3R-AgInO2, at 4 GPa / DFT-PBEsol / shear modulus (Hill average) 28.47 GPa / Young's modulus (Hill average) 80.10 GPa / elastic constant C11 191.0 GPa / elastic constant C12 87.72 GPa / elastic constant C13 108.0 GPa
ZrPd2 in I4/mmm, no. 139 / PET-OMAD-S (machine-learned potential) / shear modulus (Hill average) 41.77 GPa / Young's modulus (Hill average) 114.9 GPa / elastic constant C11 176.7 GPa / elastic constant C12 158.2 GPa / elastic constant C13 115.4 GPa / elastic constant C33 248.7 GPa
ordered ScAs0.5P0.5 in P4/mmm, no. 123 / DFT (LDA) / shear modulus (Hill average) 64.33 GPa / Young's modulus (Hill average) 160.0 GPa / highest zone-centre vibration of the computed cell 305.1 cm⁻¹ / energy of mixing from ScAs and ScP in the Fm-3m structure 11.20 meV/atom / Poisson's ratio (Hill average) 0.244 / longitudinal speed of sound in a polycrystal 6.574 km/s
Zn4HfSnO8 in F-43m, no. 216 / DFT-PBEsol / shear modulus (Hill average) 48.20 GPa / Young's modulus (Hill average) 132.1 GPa / highest zone-centre vibration of the computed cell 752.2 cm⁻¹ / energy of mixing from Zn2SnO4 and Zn2HfO4 in the Fd-3m structure -1.584 meV/atom / Poisson's ratio (Hill average) 0.370 / longitudinal speed of sound in a polycrystal 5.763 km/s
zinc blende Si0.5Ge0.5 / PET-OMat-S (machine-learned potential) / shear modulus (Hill average) 53.24 GPa / Young's modulus (Hill average) 128.3 GPa / energy relative to the P3m1 structure -1.32 meV/atom / Poisson's ratio (Hill average) 0.205 / Vickers hardness (empirical estimate) 8.039 GPa / longitudinal speed of sound in a polycrystal 6.135 km/s
cristobalite-like BPO4 / DFT-PBEsol / shear modulus (Hill average) 59.65 GPa / Young's modulus (Hill average) 132.5 GPa / elastic constant C11 144.4 GPa / elastic constant C12 -37.96 GPa / elastic constant C13 43.67 GPa
Y2HfB6 in R-3m, no. 166 / PET-OMAD-S (machine-learned potential) / shear modulus (Hill average) 170.4 GPa / Young's modulus (Hill average) 388.8 GPa / highest zone-centre vibration of the computed cell 708.9 cm⁻¹ / energy of mixing from YB2 and HfB2 in the P6/mmm structure 16.84 meV/atom / Poisson's ratio (Hill average) 0.141 / longitudinal speed of sound in a polycrystal 7.616 km/s
Ca8BiSb3O2 in Amm2 / SevenNet-0 (machine-learned potential) / shear modulus (Hill average) 22.19 GPa / Young's modulus (Hill average) 57.08 GPa / highest zone-centre vibration of the computed cell 334.6 cm⁻¹ / energy of mixing from Ca4Sb2O and Ca4Bi2O in the I4/mmm structure 1.610 meV/atom / Poisson's ratio (Hill average) 0.286 / longitudinal speed of sound in a polycrystal 4.209 km/s
Ta2VN3 in P-6m2, no. 187 / DFT-r2SCAN / shear modulus (Hill average) 253.7 GPa / Young's modulus (Hill average) 612.8 GPa / elastic constant C11 658.4 GPa / elastic constant C12 198.0 GPa / elastic constant C13 141.5 GPa / elastic constant C33 881.7 GPa
GaIn2As2Sb in I-4m2, no. 119 / DFT-PBEsol / shear modulus (Hill average) 25.68 GPa / Young's modulus (Hill average) 66.39 GPa / elastic constant C11 91.60 GPa / elastic constant C12 26.75 GPa / elastic constant C13 41.54 GPa / elastic constant C33 76.90 GPa
w-BN / PET-OMAD-S (machine-learned potential) / shear modulus (Hill average) 360.6 GPa / Young's modulus (Hill average) 813.9 GPa / elastic constant C11 881.5 GPa / elastic constant C12 163.5 GPa / elastic constant C13 47.19 GPa / elastic constant C33 1008 GPa [experimental value: BN (hexagonal, P63/mmc): Young's modulus 85.5 GPa (ceramic, 298 K, hot-pressed, parallel to pressing direction); BN (zincblende, F-43m): shear modulus 410 GPa (ceramic, resonance ultrasound spectroscopy with micromechanics correction)]
TaW2Ti in Pmmm / PET-OMAD-S (machine-learned potential) / shear modulus (Hill average) 47.75 GPa / Young's modulus (Hill average) 133.0 GPa / Poisson's ratio (Hill average) 0.393 / longitudinal speed of sound in a polycrystal 4.190 km/s / transverse speed of sound in a polycrystal 1.760 km/s / elastic Debye temperature 234.8 K